Computed values

We ran PBEsol on β-HgS (F-43m) and found that its linear CTE α<sub>avg</sub> (300 K) is 2.571 ppm/°C, its Gruneisen gamma at 300 K is 0.304, its Cp (300 K) is 47.00 J/(mol K) and its entropy S at T = 298.15 K is 87.68 J/(mol K). When HgS (F-43m) is measured, the linear thermal expansion coefficient is 7.7 10⁻⁶/K (zincblende, 300 K), the heat capacity is 48.8 J/(mol K) (sphalerite, 300 K) and the standard entropy is 84.1 J/(mol K) (black, 298 K).

When B2 BrRb is calculated with PBEsol, the linear CTE α<sub>avg</sub> (300 K) is 52.00 ppm/°C, the Gruneisen gamma at 300 K is 2.206, the Cp (300 K) is 54.52 J/(mol K) and the entropy S at T = 298.15 K is 107.78 J/(mol K). When BrRb (Fm-3m) is measured, the Grüneisen parameter is 1.37 (298.15 K, thermodynamic) and the heat capacity is 51.71 J/(mol K) (298 K). When BrRb (NaCl structure, Fm-3m) is measured, the linear thermal expansion coefficient is 39 10⁻⁶/K (300 K, X-ray diffraction). When BrRb (cubic, Fm-3m) is measured, the standard entropy is 108 J/(mol K) (298 K).

When AlBP<sub>2</sub> (P-4m2) is calculated with PBEsol, the linear CTE α<sub>avg</sub> (300 K) is 3.400 ppm/°C, the Gruneisen gamma at 300 K is 0.597, the Cp (300 K) is 74.40 J/(mol K) and the entropy S at T = 298.15 K is 65.08 J/(mol K).

We ran PBEsol on GaPt<sub>3</sub> (I4/mcm) and found that its linear CTE α<sub>avg</sub> (300 K) is 9.476 ppm/°C, its Gruneisen gamma at 300 K is 2.547, its Cp (300 K) is 99.84 J/(mol K) and its entropy S at T = 298.15 K is 159.84 J/(mol K).